First-principles data

Al3CuRh2 [P3m1, No. 156] by PET-MAD-S 1.6 (machine-learned potential) → volume 14.0 Å³/atom
Ba2PtCu [P21/m] by DFT (r2SCAN) → volume 30.8 Å³/atom
Br3EuTl [Cmcm, No. 63] by r2SCAN+rVV10 → volume 33.9 Å³/atom
Cs2Ni2W3O12 [C2/c] by r2SCAN+U → volume 17.8 Å³/atom
Ni2O5Sn [Cc, No. 9] by r2SCAN+U+rVV10 → volume 10.3 Å³/atom
IrSb3Sr3 [C2/m, No. 12] by r2SCAN+rVV10 → volume 30.1 Å³/atom
Hf2ZrScNb4 [Cmm2], 1 + 1 superlattice by hybrid DFT (HSE06) → volume 20.5 Å³/atom
Ba2CaTeO6 [Fm-3m] by DFT (r2SCAN) → volume 14.9 Å³/atom
Ga4O9V2 [P-3c1, No. 165] by r2SCAN+U → volume 9.9 Å³/atom
Ca3V2O8 (calcium orthovanadate) [C2/m, No. 12] by MACE-MPA-0 (machine-learned potential) → volume 13.7 Å³/atom
Al4Si6Y3 [P-3m1, No. 164] by DFT (r2SCAN) → volume 19.8 Å³/atom
Ca2O6TiZr [P4/mmm, No. 123] by DFT (r2SCAN) → volume 12.8 Å³/atom
CaNi2Sb2 [P4/nmm, No. 129] by DFT (r2SCAN) → volume 19.7 Å³/atom
AuInSe2 [P4_2/m, No. 84] by r2SCAN+rVV10 → volume 30.2 Å³/atom
Ba2HFCl2 [P-4m2] by vdW-DF2 → volume 24.7 Å³/atom
B-type aluminum metaphosphate [P2_1/c, No. 14] by DFT (r2SCAN) → volume 14.1 Å³/atom; vs measured: volume 13.98 Å³/atom (296 K, diffraction)